compound  symmetry  functional  remark  energy of formation [eV/atom]  expt.
Ca3Si2As4  P21/c  r2SCAN meta-GGA  -  -0.99  -
MoHf2S6  R-3  r²SCAN-L  doubtful: it includes the strain energy of another functional's geometry  -1.36  -
titanium aluminide (TiAl)  Cmcm  r2SCAN meta-GGA  -  -0.39  TiAl (P4/mmm): formation enthalpy = -70.2 kJ/mol
RhSeF  P63mc  r2SCAN meta-GGA  -  -1.13  -
Ag3Cl2F3  Cm  r2SCAN meta-GGA  -  -0.98  -
TaSn2Pt2S10  C2/m  rev-vdW-DF2  -  -0.59  -
IrGa  Pnma  MS-B86bl  doubtful: it includes the strain energy of another functional's geometry  -0.28  IrGa (Pm-3m): formation enthalpy = -86.6 kJ/mol (298 K, direct synthesis calorimetry)
Na2CdTiO4  I-4  r2SCAN meta-GGA  -  -2.26  -
Ta2VFe3  P63/mmc  PET-OMat-S (machine-learned potential)  -  -0.23  -
Nb2Cu  I4/mcm  DFT-LDA  doubtful: it includes the strain energy of another functional's geometry  0.12  -
RaAt2  Fm-3m  r²SCAN+rVV10  -  -1.75  -
Ba3As2P4N8O6  P-1  HSE06 hybrid DFT  -  -1.41  -